Computed values

Task: estimate the HSE06 result for O on S's site next to O on S's site in 2H-WS2 [P63/mmc].
Answer: E_b (Fermi energy at the valence band edge, energy cost of separating the pair) 0.22 eV, E_b (Fermi energy at mid-gap, energy cost of separating the pair) 0.22 eV, E_b (Fermi energy at the conduction band edge, energy cost of separating the pair) 0.22 eV and E_b (neutral pair from neutral constituents, energy cost of separating the pair) 0.22 eV

Q: What does RPBE give for Cu1 Ni12 V1 Zn2(221) surface [P4/mmm]?
A: The energy of nitrogen adsorption with the revised Perdew–Burke–Ernzerhof (RPBE) functional is -0.68 eV.

Task: estimate the r2SCAN result for Ru4 Ta3 Zn1 [Pmmm].
Answer: volume 15.1 Å³/atom

Q: What does r2SCAN with HSE06 band edges give for a native O interstitial in Ba2 O5 Y2 [C2/m] (remark: further charges may be stable)?
A: The number of singly occupied orbitals in the 0 charge state is 0.00, the number of singly occupied orbitals in the -1 charge state is 1 and the number of singly occupied orbitals in the -2 charge state is 0.00.

Task: estimate the r2SCAN+rVV10 result for FrMgSb [P4/nmm].
Answer: minimum Mg–Sb interatomic distance 2.93 Å and minimum Fr–Sb interatomic distance 3.87 Å

Task: estimate the r2SCAN+rVV10 and r2SCAN result for BaSr3Sb2O [I4mm].
Answer: ν of the strongest IR band 281 cm⁻¹, highest infrared intensity among the vibrational modes 1370 km/mol, infrared intensity sum 2928 km/mol and ω_LO,max 320 cm⁻¹

Task: estimate the r2SCAN result for Ge1 Mg1 Na2 O4 [Pc] (T/K = 300).
Answer: frequency ω at which the normalized cumulative κ_L of 100 nm grains reaches 50% 77 cm⁻¹ and frequency ω at which the normalized cumulative κ_L of 100 nm grains reaches 90% 189 cm⁻¹

Q: What does r2SCAN give for Al1 Ba5 O11 Pd2 [Pnma]?
A: The volume magnetization μ_0M is 0.039 T and the spin polarization P at the Fermi energy is -98 %.

Q: What does r2SCAN give for ordered Ba0.25Sr0.75BiO3 [P1]?
A: The electric field gradient (EFG) V_zz at barium nuclei is -8.02 ×10²¹ V/m², the EFG asymmetry (Ba) is 0.44, the magnitude of the Ba quadrupole coupling constant is 45.8 MHz and the highest ν_NQR(Ba) is 23.6 MHz.

Q: What does r2SCAN+U give for Cr3 F19 Sr5 [P1]?
A: The G-modulus is 22.6 GPa, the Young's modulus (Y) is 59.5 GPa, the Poisson's ratio is 0.32, the density is 4.29 g/cm³, the bulk modulus under hydrostatic loading is 53.9 GPa and the universal elastic anisotropy (A_U) is 2.2.

Q: What does r2SCAN give for Ba2 Nb1 O6 Ru1 [Fm-3m]?
A: The wavelength of the dip in reflectivity is 480 nm and the reflectance at the dip is 19 %.

Task: estimate the r2SCAN result for C6 F1 Li3 N6 O6 Sr2 [P6_3/m].
Answer: per-atom electron population of the occupied F(2p) states 5.8 and VBM-referenced center of mass of the occupied F 2p partial DOS -3.30 eV

Task: estimate the r2SCAN+U result for spinel zinc chromite (T/K = 600).
Answer: cutoff frequency for 50% of the phonon heat transport 78 cm⁻¹ and cutoff frequency for 90% of the phonon heat transport 238 cm⁻¹

Q: What does HSE06 give for Bi4O4I3Cl [Amm2]?
A: The calculated minimum direct band gap is 2.36 eV, the calculated band gap with SOC is 1.89 eV and the calculated smallest direct gap including spin–orbit coupling (SOC) is 1.89 eV.
Experimentally, Bi4O4I3Cl (alloy, P4/nmm) has a band gap of 1.81 eV (optical absorption edge).

Task: estimate the r2SCAN+rVV10 result for 73.6Nb2O5–7.5La2O3–7.5Ta2O5–11.3SiO2 glass (mol%) (remark: a learned potential made the glass).
Answer: ε_∞ 4.29 and static dielectric constant 21.7

Task: estimate the r2SCAN+rVV10 result for rhombohedral Bi4Se3 (0001)/fcc nickel (111).
Answer: work per unit area to separate the interface into two free surfaces 1.42 J m-2, d_min (film–substrate) 2.73 Å and Φ(Bi4Se3) − Φ(Ni) -0.59 eV